First-principles data

Formula, Symmetry, System, Theory, Cell volume per atom [Å3/atom], experimental value
ZrTiSbP, P-3m1, -, r²SCAN, 20, -
Li5HF4, R-3m, +1.5% biaxial strain in the (0001) plane, GGA-PBEsol, 8, -
K2InAsCl6, R3, -, r²SCAN+rVV10, 30, -
BaGeF, R-3m, -, HSE12s, 24, -
rhombohedral Zr3VC3N, R3m, -, SG4, 11, -
VPt9Sn2, P4/mmm, -, r²SCAN, 16, -
δ-CsPbI3, Pnma, -, HSE, 47, "volume = 44.51 Å³/atom (295 K, diffraction)"
orthorhombic Gd4Au2O9, Pbcn, -, r²SCAN, 14, volume = 14.50 Å³/atom (diffraction)
tetragonal FeCoPd6, P4/mmm, -1.5% (001) biaxial strain, rVV10, 15, -
rutile NbO2, P42/mnm, at 2.5 GPa, GGA-PBEsol, 12, NbO2 (I41/a) at ambient pressure: volume = 11.59 Å³/atom (diffraction)
BaGaPO, P3m1, -, r²SCAN, 22, -